{"compound": "Cu₄Ga₂Hf₃", "space_group": "C2/m", "method": "r2SCAN", "spectral extent of optical hyperbolicity [eV]": 0.00, "average interband ε₂ between 800 and 2500 nm": 39}
{"compound": "Ga3AlPBi3", "space_group": "Pmm2", "method": "HSE06", "mean atomic volume [Å^3/atom]": 28.7}
{"compound": "monoclinic O₂Zr", "system": "germanium–gallium complex (GeZr–GaZr)", "method": "r2SCAN", "remark": "the host may rearrange around Ga_Zr–Ge_Zr(+1); a level of Ga_Zr–Ge_Zr may be missing", "association energy (positive if bound) for (Ga_Zr-Ge_Zr)• from Ga_Zr× + Ge_Zr• [eV]": 0.45}
{"compound": "Fe5Si", "space_group": "P4/mmm", "method": "PET-OMat-S (machine-learned potential)", "C44 [GPa]": 115.9, "Poisson's ratio (Voigt–Reuss–Hill average)": 0.256}
{"compound": "Ba₂PdPt₄Sb₃", "space_group": "P4̄m2", "method": "r2SCAN", "dip position in the reflection spectrum [nm]": 700, "reflectivity at the dip wavelength [%]": 44}
{"compound": "AsNiS", "space_group": "Pmn2₁", "method": "SevenNet-l3i5 (machine-learned potential)", "mean atomic volume [Å^3/atom]": 15.9, "experimental value": "AsNiS (P213): volume = 15.28 Å³/atom (diffraction)"}
{"compound": "BiInSi2Te6", "space_group": "R3", "method": "HSE06", "calculated min. direct gap [eV]": 1.52}
{"compound": "LaGa2Al4", "space_group": "Cmmm", "method": "r2SCAN", "average Bader charge of La [e]": 1.37, "average Bader charge of Ga [e]": -1.58, "average Bader charge of Al [e]": 0.45}
{"compound": "Rb2HgTcCl6", "space_group": "C2/m", "method": "r2SCAN+rVV10", "net spin moment [Bohr magnetons per atom]": 0.00}
{"compound": "La₂Pd₅", "space_group": "Cccm", "method": "r2SCAN", "optical absorption per unit volume of a small spherical particle in water between 400 and 700 nm [μm²/μm³]": 13, "optical absorption per unit volume of a small spherical particle in water between 700 and 1350 nm [μm²/μm³]": 6.9}
{"compound": "weberite-type Gd₃NbO₇", "space_group": "C222₁", "system": "neutral vacant oxygen site (VO), O-rich growth conditions, 8c site at fractional coordinates (0.2, 0.38, 0.48)", "method": "r2SCAN", "energy of formation [eV]": 5.70}
{"compound": "Cs2MgPd3F12", "space_group": "R-3m", "method": "r2SCAN", "net spin moment [Bohr magnetons per atom]": 0.00}
{"compound": "Mn₂S₄Sr", "space_group": "Fdd2", "method": "r2SCAN", "mean on-site force constant Φii of Sr [N/m]": 78, "mean on-site force constant Φii of Mn [N/m]": 151, "mean on-site force constant Φii of S [N/m]": 111}
{"compound": "Li₄N₆Si₂Sr₃", "space_group": "C2/m", "method": "an estimate of Ce³⁺'s light (r2SCAN+U ΔSCF and a learned potential's force constants, scaled to measurement)", "estimated Ce³⁺ 5d→4f emission energy [eV]": 2.06}
{"compound": "Pt₂B(0001)/AlSb(111)A interface, fit 2", "method": "r2SCAN+rVV10 with HSE06 band edges", "remark": "this method failed a lab check: a barrier's change between two metals on one substrate", "n-type Schottky barrier [eV]": 0.714, "p-type Schottky barrier [eV]": 0.840}
{"compound": "BaRhIn2", "space_group": "Cmcm", "system": "(001) surface, ending in In over BaRh", "method": "r2SCAN", "mean of the two principal surface stresses (tension positive) [N/m]": 0.5}
{"compound": "Cd₃Pb₄S₇", "space_group": "Cm", "system": "neutral hydrogen interstitial (Hᵢ), 42-site supercell", "method": "PBEsol", "calculated largest gap near EF [eV]": 0.597, "calculated E_LUMO − E_HOMO [eV]": 0.000}
{"compound": "ScPd4Al3", "space_group": "R-3m", "method": "r2SCAN", "mean atomic volume [Å^3/atom]": 15.1}
{"compound": "AuIn₆Pd₅", "space_group": "Cmmm", "method": "r2SCAN", "calculated band gap including spin-orbit coupling [eV]": 0.00}
{"compound": "La₂S₅SnZn", "space_group": "Cmc2₁", "system": "electrons as charge carriers", "method": "HSE06 with spin–orbit coupling", "peak τ-scaled power factor σS²/τ at 300 K [×10¹⁰ W/(m K² s)]": 4.5, "peak τ-scaled power factor σS²/τ at 600 K [×10¹⁰ W/(m K² s)]": 12, "peak τ-scaled power factor σS²/τ at 900 K [×10¹⁰ W/(m K² s)]": 18}
{"compound": "Si₄Sn", "space_group": "C2/m", "method": "PBEsol", "G_VRH [GPa]": 50.06, "polycrystalline Young's modulus (Hill) [GPa]": 123.9, "Poisson's ratio (Voigt–Reuss–Hill average)": 0.238, "estimated Vickers hardness (empirical correlation) [GPa]": 7.560, "longitudinal sound speed in the polycrystalline material [km/s]": 6.535, "polycrystalline transverse sound velocity [km/s]": 3.833}
{"compound": "CsNpO₈V₂", "space_group": "C2/m", "method": "r2SCAN+U", "energy above hull (E_hull) [meV/atom]": 15, "ρ_calc [g/cm3]": 4.10}
{"compound": "amorphous HfSiO₄", "system": "molybdenum dopant on a silicon site (MoSi)", "method": "HSE06", "remark": "this method failed its lab check; a learned potential made the glass", "σ of ε(+2/+1) − E_VBM over sites [eV]": 0.30, "σ of ε(+1/0) − E_VBM over sites [eV]": 0.08, "σ of ε(0/-1) − E_VBM over sites [eV]": 0.34}
{"compound": "Sb₃Se₆Sr", "space_group": "P2₁/m", "method": "r2SCAN+rVV10", "electronic DOS at the Fermi energy [per eV per atom]": 0.30}
{"compound": "S₅Se₃Sn₂Ti₂", "space_group": "P3m1", "method": "r2SCAN+D3(BJ)", "mean atomic volume [Å^3/atom]": 22.2}
{"compound": "LiRb₂Sn₄", "space_group": "P1̄", "method": "r2SCAN", "energy above hull (E_hull) [meV/atom]": 0.0, "cohesive energy per atom [eV per atom]": 2.65, "ρ_calc [g/cm3]": 4.26, "formation energy per atom including spin-orbit coupling [eV per atom]": -0.349}
{"compound": "Cu2ZnGeSe2S2", "space_group": "Pmn21", "system": "Se vacancy, in the growth that favours it most", "method": "r2SCAN with HSE06 band edges", "remark": "further charges may be stable", "midgap formation energy [eV]": 1.61}
{"compound": "Pnma Sb2Se3(101) on R-3m KPrO2(10-14)", "method": "r2SCAN+rVV10 with HSE06 band edges", "remark": "4f levels left out", "valence-band offset (film minus the substrate) [eV]": 0.87, "conduction-band offset (film minus the substrate) [eV]": -2.81}
{"compound": "Br₂Cl₂Cs₂Pd", "space_group": "Cmmm", "method": "r2SCAN+rVV10", "per-atom electron population of the occupied Cs(5p) states": 6.0, "normalized first moment of the occupied Cs 5p projected density of states about the VBM [eV]": -6.81, "per-atom electron population of the occupied Pd(4d) states": 8.8, "normalized first moment of the occupied Pd 4d projected density of states about the VBM [eV]": -1.41, "per-atom electron population of the occupied Br(4p) states": 5.5, "normalized first moment of the occupied Br 4p projected density of states about the VBM [eV]": -1.62}
{"compound": "CdTe₅Zn₄", "space_group": "P3m1", "method": "strained cells' stresses (r2SCAN+rVV10)", "longitudinal modulus M passed to AMSET [GPa]": 78}
{"compound": "HgMg₂Se₅Zn₂", "space_group": "R3m", "method": "SevenNet-l3i5 (machine-learned potential)", "frequency of the lowest Γ-point optical mode (negative values denote imaginary frequencies) [1/cm]": 24.40}
{"compound": "benitoite-type BaO₉Si₃Sn", "system": "aluminum dopant on a silicon site (AlSi)", "method": "r2SCAN with HSE06 band edges", "remark": "further charges may be stable", "photoluminescence linewidth at 300 K for recombination of a conduction-band electron with the defect in charge state 0 [eV]": 0.75}